First-principles data

When N2 (Pa-3) is measured, the optical gap is 8.5 eV (film, 6 K, VUV absorption). At the DD-PBE0 level, γ-nitrogen (N) (under 1 GPa) shows a calculated lowest direct bandgap of 13.78 eV. At the GW (G₀W₀@r2SCAN) level, Zn5S4Te (P3m1) shows a calculated lowest direct bandgap of 1.445 eV. In the lab, unstrained BeO (wurtzite, P63mc) shows a band gap of 10.59 eV. According to HSE12s, wurtzite BeO (-2.4% [1-100] uniaxial strain) has a calculated lowest direct bandgap of 10.13 eV. At the r2SCANh level, trigonal Y<sub>2</sub>S<sub>2</sub>Te (P-3m1) shows a calculated lowest direct bandgap of 2.989 eV. At the HSE06 level, monoclinic TaLuS<sub>4</sub> (C2/c) shows a calculated lowest direct bandgap of 1.397 eV and a direction-averaged hole mass m<sub>h</sub> (harmonic mean) of 0.397 m0. At the rVV10 level, monoclinic TlCl<sub>2</sub>Br (Cm) (under 4.5 GPa) shows a calculated lowest direct bandgap of 1.199 eV. At the r2SCAN+rVV10 level, tetragonal BeMgSi<sub>2</sub>As<sub>4</sub> (I-4) shows a calculated lowest direct bandgap of 1.419 eV. When unstrained Cu2SiS3 (Cc) is measured, the band gap is 2.56 eV (powder). According to r2SCAN, monoclinic Cu<sub>2</sub>SiS<sub>3</sub> (under biaxial strain of +3% in the (001) plane) has a calculated lowest direct bandgap of 1.509 eV. At the TPSSh level, Sr2CN2Cl2 (C2/m) shows a calculated lowest direct bandgap of 5.733 eV. At the DSH+SOC level, monoclinic ordered Cs<sub>0.5</sub>Rb<sub>2.5</sub>AuBr<sub>2</sub> (C2/m) (under biaxial strain of -1% in the (001) plane) shows a calculated lowest direct bandgap of 4.764 eV. According to HSE06, LiLu2NbO6 (R3) has a calculated lowest direct bandgap of 5.517 eV. According to HISS+SOC, α-Bi<sub>2</sub>SeO<sub>5</sub> has a calculated lowest direct bandgap of 4.276 eV.